GGA-PBEsol run on trigonal AlGaIn2Sb4 (P3m1, #156) finished: elastic constant C33 = 98.32 GPa, elastic constant C44 = 19.51 GPa, Poisson's ratio (Hill average) = 0.283, Vickers hardness (empirical estimate) = 3.592 GPa, longitudinal speed of sound in a polycrystal = 3.841 km/s, transverse speed of sound in a polycrystal = 2.113 km/s
GGA-PBEsol run on hexagonal Al3CuIrNiZr3 (P-6, #174) finished: elastic constant C33 = 188.3 GPa, elastic constant C44 = 104.6 GPa, Poisson's ratio (Hill average) = 0.292, longitudinal speed of sound in a polycrystal = 5.719 km/s, transverse speed of sound in a polycrystal = 3.102 km/s, elastic Debye temperature = 406.4 K
rev-vdW-DF2 run on L12 FeNi3 finished: elastic constant C33 = 292 GPa, elastic constant C44 = 134 GPa, elastic constant C66 = 134 GPa; vs measured: C44 123 GPa (rectangular parallelepiped resonance)
revPBE run on cubic AlSb finished: elastic constant C33 = 74.5 GPa, elastic constant C44 = 36.3 GPa, elastic constant C66 = 36.3 GPa; vs measured: C44 41.55 GPa (sphalerite, 300 K, ultrasonic wave propagation)
r²SCAN+D4 run on face-centered cubic Pd finished: elastic constant C33 = 243 GPa, elastic constant C44 = 80.0 GPa, elastic constant C66 = 80.0 GPa; vs measured: C44 71.7 GPa (fcc, 298 K)
HSE run on tetragonal MnNb4 (I4/m, #87) finished: elastic constant C33 = 300.1 GPa, elastic constant C44 = 47.47 GPa, Poisson's ratio (Hill average) = 0.402, longitudinal speed of sound in a polycrystal = 5.373 km/s, transverse speed of sound in a polycrystal = 2.180 km/s, elastic Debye temperature = 289.0 K
r²SCAN run on tetragonal AgPt4 (I4/m, #87) finished: elastic constant C33 = 274.1 GPa, elastic constant C44 = 97.34 GPa, Poisson's ratio (Hill average) = 0.393, longitudinal speed of sound in a polycrystal = 3.930 km/s, transverse speed of sound in a polycrystal = 1.649 km/s, elastic Debye temperature = 222.2 K
r²SCAN run on InPO4 (I41/amd) finished: elastic constant C33 = 415.9 GPa, elastic constant C44 = 76.87 GPa, highest zone-centre vibration of the computed cell = 1048 cm⁻¹, Poisson's ratio (Hill average) = 0.316, longitudinal speed of sound in a polycrystal = 6.938 km/s, transverse speed of sound in a polycrystal = 3.599 km/s